First-principles data

Ba2Ag5LaSe5S [Cm], -1% (010) biaxial strain
functional: HSE06
calculated bandgap: 2.0 eV

MgZn2SbS4 [I-42m]
functional: HSE06
calculated bandgap: 0.0 eV

Li2ZrI6 [P-31m]
functional: HSE06
calculated bandgap: 2.6 eV

beta-BeO
functional: DD-PBE0
calculated bandgap: 10.7 eV
lab value: BeO (wurtzite, P63mc): band gap 10.6 eV

orthorhombic ZnGeN2 [Pna21], on the r2SCAN structure
functional: G0W0 from HSE06
calculated bandgap: 3.8 eV
lab value: band gap 3.3 eV (orthorhombic)

La2Pt4GaP3 [P-4m2]
functional: HSE06
calculated bandgap: 0.0 eV

NaCr3V2Se8 [C2/m]
functional: r2SCAN
calculated bandgap: 0.3 eV

C30H28N2NiS4 [P-1]
functional: r2SCAN+rVV10
calculated bandgap: 1.9 eV

LaLuO3 [Pnma]
functional: ωB97X
calculated bandgap: 11.4 eV
lab value: optical gap 5.6 eV (perovskite)

Al2BP3 [P3m1], at 1.5 GPa
functional: TASK
calculated bandgap: 1.8 eV

Lu6UO12 [R-3]
functional: HSE06
calculated bandgap: 3.6 eV

NiTa2Se6 [C2/m]
functional: HISS
calculated bandgap: 0.0 eV

CoIrF6 [R-3]
functional: GW (G0W0 from HSE06)
calculated bandgap: 3.4 eV

SrAu2Al2, (100)-oriented film, approximately 9 Å thick, indexed in the ordered unit cell, with Ga on the outermost Al sites
functional: PBEsol
calculated bandgap: 0.0 eV

Pb2HgSn3Se6 [C2/m], -2% uniaxial strain along [010]
functional: HSE06
calculated bandgap: 0.4 eV

Ag5AuTe4 [C2/m]
functional: HSE06
calculated bandgap: 0.0 eV

ZrO2 [P4_2/nmc], +2% (100) biaxial strain, out-of-plane dimension fixed
functional: GW (G0W0 from PBEsol)
calculated bandgap: 5.6 eV
lab value: unstrained ZrO2 (tetragonal, P42/nmc): band gap 5.8 eV

Cu(NH3)2Br [C2/c]
functional: HSE06
calculated bandgap: 3.5 eV

Sc2Sn2O5 [Pcca]
functional: r2SCAN+rVV10
calculated bandgap: 1.8 eV

VCdBr4 [C2/m]
functional: r2SCAN+D3(BJ)
calculated bandgap: 1.7 eV

Y2Mn2CSi2 [C2/m], at 1.5 GPa
functional: optB88-vdW
calculated bandgap: 0.0 eV

Mo6Fe7 [R-3m]
functional: PBEsol
calculated bandgap: 0.0 eV

Li2ZnSnS3Se [P1]
functional: r2SCAN+SOC
calculated bandgap: 2.4 eV

α-GeSe [Pnma]
functional: revPBE+D3
remark: D3 may have made this false
calculated bandgap: 0.8 eV
lab value: band gap 1.0 eV (single crystal, optical absorption)

RbLiThSe3 [Cmcm]
functional: HSE06
calculated bandgap: 3.2 eV

CsTl2Sb [Cmcm]
functional: HSE06
calculated bandgap: 0.0 eV

Y2MnAlC [P4/mmm]
functional: r2SCAN
calculated bandgap: 0.0 eV

SrY2F8 [P4/mmm]
functional: HSE06
calculated bandgap: 9.0 eV

SrCeO3 [Pnma]
functional: HSE06
calculated bandgap: 4.2 eV

In2PbCl2Br2 [C2/m], +1.2% biaxial strain in the (001) plane
functional: r2SCAN+rVV10
calculated bandgap: 1.9 eV

MgCoP2O7 [P-1]
functional: HSE06
calculated bandgap: 4.9 eV

PtAgCu2 [Cmmm]
functional: HISS
calculated bandgap: 0.0 eV